Q: What does r²SCAN give for a Ge-on-P substitution (site 2 of 6) in As2Mo3P6W [Cm] (1 in 18)?
A: The a is 11.38 Å, the lattice parameter b is 3.197 Å, the lattice parameter c is 10.16 Å, the average distance from the dopant site to its 5 nearest neighbors is 2.515 Å and the relative change in mean atomic volume is 0.615 %.

Measurements on CaTe (Fm-3m) find a = 6.356 Å (NaCl type, 298 K).
Q: What does rev-vdW-DF2 give for NaCl-type calcium telluride?
A: The a is 6.339 Å.

Task: estimate the PBEsol result for a Ga-on-Au substitution in cobalt gold nitride Co3AuN [Pm-3m] (1 in 8).
Answer: a 3.766 Å, average distance from the dopant site to its 12 nearest neighbors 2.590 Å and relative change in mean atomic volume -0.872 %

Q: What does r²SCAN give for the thallium vanadium selenide Tl3VSe4 [I-43m] (+4.5% biaxial strain in the (111) plane)?
A: The a is 7.945 Å, the theoretical density is 6.524 g/cm^3, the nearest-neighbor distance averaged over all atoms is 2.638 Å, the distance from vanadium to the closest atom in its first coordination shell is 2.268 Å, the maximum first-shell bond length around vanadium is 2.291 Å and the ε_zz (z normal to the (111) plane) is -4.643 %.

Q: What does r²SCAN give for a Bi-on-Mg substitution in magnesium scandium molybdenum oxide MgSc2MoO6 [R3] (1 in 4)?
A: The a is 5.333 Å, the lattice parameter c is 14.26 Å, the average distance from the dopant site to its 6 nearest neighbors is 2.326 Å and the relative change in mean atomic volume is 3.695 %.

Experimentally, AsClHg3S4 (P63mc) has a = 7.45, c = 9.022 Å (single crystal, 293 K, single-crystal X-ray diffraction).
Q: What does PBEsol give for AsClHg3S4 [P63mc]?
A: The a is 7.443 Å and the lattice parameter c is 8.972 Å.

Task: estimate the r2SCAN+D3(BJ) result for C10H12N2O8S2 [P-1] (at 0.5 GPa).
Answer: a 6.731 Å, lattice parameter b 6.833 Å, lattice parameter c 7.836 Å, theoretical density 1.747 g/cm^3, nearest-neighbor distance averaged over all atoms 1.184 Å and distance from hydrogen to the closest atom in its first coordination shell 1.038 Å

Q: What does PBEsol give for the lithium samarium sulfide LiSmS2 [R-3m]?
A: The a is 3.963 Å, the lattice parameter c is 17.96 Å, the theoretical density is 4.514 g/cm^3, the nearest-neighbor distance averaged over all atoms is 2.726 Å, the distance from lithium to the closest atom in its first coordination shell is 2.718 Å and the maximum first-shell bond length around lithium is 2.718 Å.

Q: What does PBEsol give for Ag substituting for Hg (next to 2 Se and 2 Te) in CdHg2SeTe2 [C2] (1 in 10)?
A: The a is 6.357 Å, the lattice parameter b is 19.01 Å, the lattice parameter c is 4.483 Å, the average distance from the dopant site to its 4 nearest neighbors is 2.664 Å and the relative change in mean atomic volume is -1.119 %.

Q: What does r²SCAN give for ordered Sn0.25Si0.25Ge0.5 [P3m1]?
A: The a is 4.108 Å, the lattice parameter c is 6.819 Å, the theoretical density is 4.867 g/cm^3, the nearest-neighbor distance averaged over all atoms is 2.499 Å, the distance from germanium to the closest atom in its first coordination shell is 2.468 Å and the maximum first-shell bond length around germanium is 2.574 Å.

In experiments on BaY2ZnO5 (Pnma), a = 12.337, b = 5.709, c = 7.07 Å (powder X-ray Rietveld refinement, on the paper's own axes).
Q: What does r2SCAN0 give for BaY2ZnO5 [Pnma]?
A: The a is 12.276 Å, the lattice parameter b is 5.683 Å and the lattice parameter c is 7.044 Å.

Q: What does r²SCAN give for TiCoPdGa [I-4m2]?
A: The a is 3.892 Å and the lattice parameter c is 7.089 Å.

In the lab, unstrained ZnS (phase not stated) shows a density of 4.079 g/cm³ (300 K).
Q: What does r²SCAN give for ZnS (zinc sulfide) [P63mc] (+1.2% uniaxial strain along [11-20])?
A: The a is 3.807 Å, the lattice parameter c is 43.48 Å, the theoretical density is 4.117 g/cm^3, the nearest-neighbor distance averaged over all atoms is 2.333 Å, the distance from sulfur to the closest atom in its first coordination shell is 2.332 Å and the maximum first-shell bond length around sulfur is 2.343 Å.

When Ni3S2 (R32) is measured, a = 5.746, c = 7.134 Å (heazelwoodite, rhombohedral).
Task: estimate the PBEsol result for Ni3S2 [R32].
Answer: a 5.633 Å and lattice parameter c 7.005 Å

Q: What does r2SCAN+D3(BJ) give for Hf2Se3TaTe3 [P1]?
A: The a is 3.760 Å, the lattice parameter b is 7.602 Å, the lattice parameter c is 9.306 Å, the theoretical density is 7.896 g/cm^3, the nearest-neighbor distance averaged over all atoms is 2.694 Å and the Ta–neighbour distance averaged over the 6 closest atoms is 2.709 Å.

Task: estimate the HSE06 result for the francium lutetium telluride FrLuTe2 [P63/mmc].
Answer: a 4.486 Å, lattice parameter c 18.03 Å, theoretical density 6.905 g/cm^3 and nearest-neighbor distance averaged over all atoms 3.268 Å

Q: What does vdW-DF2 give for intermetallic Fe2CoGa [F-43m]?
A: The a is 5.869 Å.

Experimentally, LuFe2 (Fd-3m) has a = 7.217 Å (MgCu2 type).
Task: estimate the vdW-DF2 result for C15 LuFe2 [Fd-3m].
Answer: a 7.291 Å

Experimentally, Pt3Zr (Pm-3m) has a = 3.99 Å.
Q: What does r²SCAN give for L12 Pt3Zr [Pm-3m]?
A: The a is 4.024 Å, the theoretical density is 17.24 g/cm^3, the nearest-neighbor distance averaged over all atoms is 2.846 Å and the Zr–neighbour distance averaged over the 12 closest atoms is 2.846 Å.

When NdFeO3 (Pnma) is measured, a = 3.87 Å (perovskite, cubic or pseudocubic cell, on the paper's own axes).
Task: estimate the vdW-DF-cx result for NdFeO3 (neodymium orthoferrite) [Pnma].
Answer: a 5.619 Å, lattice parameter b 7.715 Å and lattice parameter c 5.407 Å

Task: estimate the r²SCAN result for intermetallic BaSrHgSn [F-43m].
Answer: a 8.258 Å

Q: What does HSE06 give for the sodium manganese hydride Na3MnH6 [R-3]?
A: The a is 5.379 Å, the lattice parameter c is 12.87 Å, the theoretical density is 2.007 g/cm^3, the nearest-neighbor distance averaged over all atoms is 1.847 Å, the distance from sodium to the closest atom in its first coordination shell is 2.191 Å and the maximum first-shell bond length around sodium is 3.058 Å.

Task: estimate the PBEsol result for V3W [P4/mmm].
Answer: a 4.256 Å, lattice parameter c 3.008 Å, theoretical density 10.26 g/cm^3 and nearest-neighbor distance averaged over all atoms 2.606 Å

Task: estimate the r²SCAN result for a Te-on-As substitution (site 1 of 2) in As3Ge2Mg2P [C2] (1 in 12).
Answer: a 12.46 Å, lattice parameter b 5.902 Å, lattice parameter c 5.949 Å, average distance from the dopant site to its 4 nearest neighbors 2.760 Å and relative change in mean atomic volume 2.001 %